Compound  Symmetry  Case  Functional  Result  experimental value
cubic rhenium trioxide  Pm-3m, cubic  +2.4% isotropic strain within the (001) plane  DFT-PBEsol  mean Fermi speed 8.365 10⁵ m/s; unscreened plasma energy averaged over polarisation directions 5.590 eV; unscreened plasma energy in the basal plane 5.531 eV; unscreened plasma frequency along c 5.706 eV; ρ × λ (directional average) 13.42 10⁻¹⁶ Ω m²; product of resistivity and electron mean free path in the ab plane 13.45 10⁻¹⁶ Ω m²  ReO3 (Pm-3m): plasma energy 5.5 eV (by Drude analysis of optical data, on a bulk sample); unstrained ReO3 (Pm-3m): plasma energy 5.5 eV
CaTl5O2  R-3m  -  DFT-r2SCAN  net magnetization 0.0 Bohr magnetons per atom  -